[r2SCAN] Y2Sc3Pt2 (C2/m, monoclinic): principal EFG component Vzz at the Y site = 4.95 ×10²¹ V/m², yttrium electric field gradient (EFG) asymmetry parameter = 0.46
[PBEsol + SOC] SrPtIn6 (P4/mmm): rms electron speed at EF = 0.83 ×10⁶ m/s, logarithmic average phonon frequency ω_log = 7.8 meV, Allen–Dynes root-mean-square phonon frequency ω2 = 11 meV, λ⟨ω²⟩ = 46 meV², median phonon energy weighted by α²F(ω)/ω = 8.1 meV, highest phonon energy ħω_max = 24 meV
[r2SCAN+U] Mn2Si3O(PO4)6 (R-3): modulus of rigidity (G) = 64 GPa, elastic modulus (E) = 151 GPa
[r2SCAN] CaHOF (R3m, rhombohedral): lattice parameter along the a axis = 3.576 angstrom, unit-cell edge length c = 14.83 angstrom, theoretical density = 2.308 g/cm³, ⟨dNN⟩ = 1.524 angstrom, Ca–neighbour distance averaged over the 6 closest atoms = 2.322 angstrom
[HSE06] chalcopyrite AgGaS2 (I-42d, tetragonal), (101) surface, S termination above Ga, from the bulk band edges: surface ionization potential = 6.60 eV
[r2SCAN+U shifted to the HSE06 gap] MgScMoO4 (Imma, orthorhombic): refractive index at 589 nm for light polarized along a = 2.12, refractive index nb at 589 nm = 2.21, refractive index nc at 589 nm = 2.15
[r2SCAN] SrHfO3 (R-3c): E_f = -3.65 eV/atom; vs experimental value: SrHfO3 (monoclinic): formation enthalpy = -1827 kJ/mol
[r2SCAN] YCrS3 (Pnma, orthorhombic), (100) surface, 2 S termination above Y: atom-projected moment m of the Cr atoms closest to the surface = 2.67 μB
[PBEsol] zinc-blende GaN (F-43m, cubic): volume = 11.4 Å^3/atom; vs experimental value: GaN (P63mc): volume = 11.52 Å³/atom (diffraction)
[r2SCAN] BaCr6S8 (R-3, rhombohedral): mean local plus induced spin moment per Cr atom = 3.09 μB
[r2SCAN with the coupling to phonons] Y2MgGa2 (P4/mbm, tetragonal): Sommerfeld constant from r2SCAN with any spin-orbit coupling correction included = 9.16 mJ/(mol K²)
[HSE06] Cs2Np2VSe6 (C2/m, monoclinic): calculated energy gap = 1.41 eV
[r2SCAN+rVV10] P4/nmm LaOBr(001) on Fm-3m CoSi2(110) (remark: this method missed its lab check): ion-clamped dielectric constant of the film perpendicular to its plane = 4.27
[vdW-DF2] Au2AsPSe8 (C2, monoclinic): E_f = 0.03 eV/atom
[TASK] NaLiMgSe2 (P3m1, trigonal): calculated energy gap = 4.47 eV
[HSE06] Li5NCl2 (R-3m): ion-clamped dielectric constant = 3.31, optical index n = 1.82, birefringence = 0.019, sub-bandgap reflectance = 0.084, electronic contribution to the polarizability = 11.2 Å³ per formula unit